Computed values

Ag1 Cu3 Zn2 [C2/m, No. 12] / DFT-r2SCAN / mean Bader charge (Cu): -0.06 e / mean Bader charge (Ag): -0.30 e / mean Bader charge (Zn): 0.24 e
Ca1 O6 V2 [C2/m, No. 12], Ca vacancy migration, ion charge: 2, path: the easiest / HSE06 on a learned potential's paths / migration barrier: 1.14 eV
P42/mnm TaO2(100) on F-43m GaN(110) / r2SCAN+rVV10 with HSE06 band edges (remark: this method failed a lab check: a barrier's change between two metals on one substrate) / electron barrier: 0.37 eV / hole barrier: 2.63 eV
Pd2 Sn1 Y1 [Fm-3m, No. 225] / DFT-r2SCAN / plasma energy: 4.6 eV / root mean square Fermi speed: 0.58 ×10⁶ m/s / states of both spins at Fermi level: 0.45 per eV per atom / electron phonon coupling lambda: 1.91 / transport electron phonon coupling: 2.13 / phonon energy below which half of the transport coupling lies: 3.2 meV [lab value: electron–phonon coupling constant = 0.7 (polycrystal, by McMillan's formula, inverted McMillan formula from Tc and the Debye temperature)]
C18H26CuN4O8S2 [P-1, No. 2] / r2SCAN+rVV10 / bulk over shear modulus: 2.53 / longitudinal sound speed: 4.17 km/s / transverse sound speed: 2.12 km/s / mean sound speed: 2.37 km/s / Debye temperature: 341 K / minimum lattice thermal conductivity: 1.1 W/(m K)
SiCN glass (atomic ratio Si:C:N = 26:61:13, ρ = 2.732 g/cm³) / r2SCAN+rVV10 (remark: a learned potential made the glass) / pressure: 1.5 GPa
Dy1 Se6 Tb2 Tl3 [C2/m, No. 12] / r2SCAN+rVV10 / hole mass (normal to the ab plane): 0.16 m_e / hole mass (along b): 0.44 m_e / hole mass (along a): 0.44 m_e
BaThI6 [Cc] / r2SCAN+rVV10 / electrons per atom (filled shells, Ba 5p): 6.0 / band centre from the valence band top (filled shells, Ba 5p): -12.48 eV / electrons per atom (filled shells, Th 6d): 2.3 / electrons per atom (filled shells, Th 5f): 0.6 / band centre from the valence band top (filled shells, Th 5f): -0.87 eV / electrons per atom (filled shells, I 5p): 5.4
Ca3Sn4 [Immm] / DFT-r2SCAN / mean interband ε2 from 800 to 2500 nm: 15
Cd5 S2 Se1 Te2 [C2/m, No. 12] / DFT-PBEsol / calculated band gap: 0.00 eV
In1 O6 Ra2 Ru1 [Fm-3m, No. 225] / r2SCAN+SOC / magnetic anisotropy constant: 0.35 MJ/m³
Ca1 K2 Se4 Th1 [P2/m, No. 10], at a temperature of 600 K / r2SCAN+rVV10 / median speed (heat carriers along the worst direction): 1.1 km/s / median lifetime (heat carriers along the worst direction): 5.4 ps
Mo1 O8 W1 Zr1 [R3, No. 146] / r2SCAN shifted to the HSE06 gap / refractive index at 589 nm (across c): 2.10 / refractive index at 589 nm (along c): 2.14
Cs3 La2 Pu1 Te6 [C2/m, No. 12] / r2SCAN+rVV10 / effective density of valence states at 300 K: 9.2e+19 per cm³ / distance to the next valence band of its spin: 0.00 eV / distance to the valence top of the other spin: 0.44 eV
O6 Pb2 Sb1 Y1 [C2/m, No. 12], shear strain of +1.5% between the [001] and [010] directions / DFT-HSE06 / lowest optical phonon at the zone centre (negative if imaginary): -52.44 cm⁻¹
Nb4 Ta1 V1 [P4/mmm, No. 123] / DFT-r2SCAN / sizes of spin moments (with spin-orbit coupling, V): 1.65 μB
Ba4 N4 Ti1 [P-1, No. 2], Fe incorporated on the Ti sublattice, assuming phase equilibrium with the bulk decomposition products / r2SCAN with HSE06 band edges (remark: further charges may be stable) / formation energy with Fermi level at valence band top (charge 0): 1.66 eV / formation energy with Fermi level at valence band top (charge -1): 2.78 eV / formation energy with Fermi level at valence band top (charge -2): 5.27 eV
La1 P2 Ru2 [I4/mmm, No. 139] / DFT-r2SCAN / states at the Fermi level per eV per atom of its element (La 5d): 0.82 / states at the Fermi level per eV per atom of its element (La 4f): 0.13 / states at the Fermi level per eV per atom of its element (Ru 4d): 0.48 / states at the Fermi level per eV per atom of its element (P 3p): 0.23
infinite-layer SrCuO2 [P4/mmm], (100) surface, ending in half a plane of CuO over SrO / DFT-r2SCAN / outer atoms move out from slab middle (Cu): -0.09 Å / outer atoms move out from slab middle (O): -0.03 Å
Hf1 La2 P4 Zr1 [P2/m, No. 10] / DFT-r2SCAN / mean Bader charge (La): 1.57 e / mean Bader charge (Hf): 1.89 e / mean Bader charge (Zr): 1.83 e / mean Bader charge (P): -1.71 e
Fe1 Ni1 Pt2 [P4mm, No. 99], neutral Pt vacancy (next to 4 Ni and 8 Pt), 32-atom supercell, referenced to the pure elements / GAM (remark: doubtful: it includes the strain energy of another functional's geometry) / formation energy: 1.46 eV
cubic LuPd(110) on tetragonal AlInAs2(112) [zincblende (110)] / r2SCAN+rVV10 (remark: this method failed a lab check: work of separation) / work of separation: 1.94 J/m²
Au6 Sr2 Zn3 [R-3c, No. 167] / DFT-r2SCAN / elastic constant (C11): 121 GPa / elastic constant (C12): 69.4 GPa / elastic constant (C13): 73.0 GPa / elastic constant (C33): 107 GPa / elastic constant (C44): 29.3 GPa / elastic constant (C14): -8.2 GPa
Ni2IrPt2 [R-3m] / DFT-r2SCAN / nearest neighbours (Ni–Ir): 2.58 Å / nearest neighbours (Ni–Pt): 2.63 Å
O5 Te1 W1 [Cc, No. 9] / DFT-r2SCAN (remark: signs depend on the cell's orientation) / piezoelectric stress coefficient (e31): 1.32 C/m² / piezoelectric stress coefficient (e32): 0.00 C/m² / piezoelectric stress coefficient (e33): 2.91 C/m² / piezoelectric stress coefficient (e35): 0.26 C/m²
Ba2 Se4 Ti1 [I4/mmm, No. 139], (100)-oriented surface, 12.3 Å thick film / DFT-PBEsol (remark: doubtful: the cell's symmetry or starting geometry may have kept it from a lower structure) / surface ionization energy: 4.32 eV
BaHfCuAs3 [Cmcm] / DFT-r2SCAN / colour CIELAB (L*): 66 / colour CIELAB (a*): 3 / colour CIELAB (b*): -2 / colour CIELAB (C*): 4
Ba2 O6 Sr1 Te1 [C2/m, No. 12], (11-1)-oriented surface, O termination above SrTeO2, from the bulk band edges / DFT-r2SCAN / surface ionization energy: 5.24 eV
Al4 La1 Ni1 [Cmcm, No. 63] / DFT-r2SCAN / nearest neighbours (Ni–Al): 2.30 Å / nearest neighbours (Al–Al): 2.60 Å / nearest neighbours (La–Al): 3.11 Å
Mg2ZnN2 [I4/mmm], (211) surface, ending in Mg over N, from the bulk band edges / DFT-HSE06 / surface ionization energy: 4.50 eV
Au3 Pd4 Sb2 [C2/m, No. 12] / DFT-r2SCAN / reflectance (450 nm): 51 % / reflectance (550 nm): 56 % / reflectance (633 nm): 59 % / reflectance (650 nm): 60 %
Sr2CaUP4 [P2/m] / r2SCAN+rVV10 shifted to the HSE06 gap / calculated onset above band gap: 0.61 eV / onset of direct absorption at 10 per μm: 1.73 eV / direct absorption at 589 nm: 20 per μm / efficiency of an ideal solar cell 0.5 μm thick by direct absorption: 8.3 %